Simulation summary

r2SCAN run on ErNiAl4 (Cmcm) finished: electrical resistivity along the a axis at room temperature = 12 μΩ cm, b-axis resistivity at room temperature = 41 μΩ cm, ρ (I ∥ c) at room temperature = 16 μΩ cm
r2SCAN run on Ti4N5 (I4/m) finished: electrical resistivity along the a axis at room temperature = 85 μΩ cm, ρ (I ∥ c) at room temperature = 64 μΩ cm
PBEsol + SOC run on LaPt (Cmcm) finished: electrical resistivity along the a axis at room temperature = 19 μΩ cm, b-axis resistivity at room temperature = 28 μΩ cm, ρ (I ∥ c) at room temperature = 14 μΩ cm
r2SCAN run on TaB2 (I4_1/amd) finished: electrical resistivity along the a axis at room temperature = 8.9 μΩ cm, ρ (I ∥ c) at room temperature = 9.8 μΩ cm [observed: TaB2 (P6/mmm): resistivity 33 μΩ cm (298 K), resistivity 14 μΩ cm (295 K, handbook value)]
r2SCAN run on Y2RuIrIn (Imm2) finished: electrical resistivity along the a axis at room temperature = 42 μΩ cm, b-axis resistivity at room temperature = 44 μΩ cm, ρ (I ∥ c) at room temperature = 42 μΩ cm
r2SCAN run on 312 MAX phase Ti3SnC2 finished: electrical resistivity along the a axis at room temperature = 14 μΩ cm, ρ (I ∥ c) at room temperature = 22 μΩ cm
r2SCAN run on Sc4HfN4 (R-3m) finished: electrical resistivity along the a axis at room temperature = 21 μΩ cm, ρ (I ∥ c) at room temperature = 100 μΩ cm
PBEsol + SOC run on ScTe (P63/mmc) finished: electrical resistivity along the a axis at room temperature = 58 μΩ cm, ρ (I ∥ c) at room temperature = 110 μΩ cm
PBEsol + SOC run on Ca2NiPt2 (Immm) finished: electrical resistivity along the a axis at room temperature = 14 μΩ cm, b-axis resistivity at room temperature = 12 μΩ cm, ρ (I ∥ c) at room temperature = 23 μΩ cm
r2SCAN run on MnP-type PtGe finished: electrical resistivity along the a axis at room temperature = 27 μΩ cm, b-axis resistivity at room temperature = 17 μΩ cm, ρ (I ∥ c) at room temperature = 24 μΩ cm
r2SCAN run on HoNiAl (P-62m) finished: electrical resistivity along the a axis at room temperature = 61 μΩ cm, ρ (I ∥ c) at room temperature = 24 μΩ cm
r2SCAN run on Zr3CN2 (P-3m1) finished: electrical resistivity along the a axis at room temperature = 16 μΩ cm, ρ (I ∥ c) at room temperature = 16 μΩ cm
r2SCAN run on TaNb2Sn (P42/mmc) finished: electrical resistivity along the a axis at room temperature = 130 μΩ cm, ρ (I ∥ c) at room temperature = 120 μΩ cm
r2SCAN run on HfVSi (P4/nmm) finished: electrical resistivity along the a axis at room temperature = 12 μΩ cm, ρ (I ∥ c) at room temperature = 28 μΩ cm
r2SCAN run on ScMgRh4Al2 (P4/mmm) finished: electrical resistivity along the a axis at room temperature = 5.0 μΩ cm, ρ (I ∥ c) at room temperature = 4.1 μΩ cm
PBEsol + SOC run on HfTiB4 (P6/mmm) finished: electrical resistivity along the a axis at room temperature = 5.4 μΩ cm, ρ (I ∥ c) at room temperature = 8.0 μΩ cm
r2SCAN run on α-Ti3SiC2 finished: electrical resistivity along the a axis at room temperature = 17 μΩ cm, ρ (I ∥ c) at room temperature = 23 μΩ cm [observed: resistivity 22 μΩ cm (312 MAX phase, 300 K)]
r2SCAN run on YCoSi2 (Cmcm) finished: electrical resistivity along the a axis at room temperature = 21 μΩ cm, b-axis resistivity at room temperature = 75 μΩ cm, ρ (I ∥ c) at room temperature = 16 μΩ cm
r2SCAN run on La2Au3GaAl4 (P-4m2) finished: electrical resistivity along the a axis at room temperature = 16 μΩ cm, ρ (I ∥ c) at room temperature = 41 μΩ cm
PBEsol run on TiMnCo2Ir2Ga2 (P-4m2) finished: electrical resistivity along the a axis at room temperature = 23 μΩ cm, ρ (I ∥ c) at room temperature = 34 μΩ cm
PBEsol + SOC run on OsB2 (P63/mmc) finished: electrical resistivity along the a axis at room temperature = 64 μΩ cm, ρ (I ∥ c) at room temperature = 32 μΩ cm [observed: OsB2 (orthorhombic, Pmmn): resistivity 36 μΩ cm (ceramic, 300 K, four-probe ac resistivity)]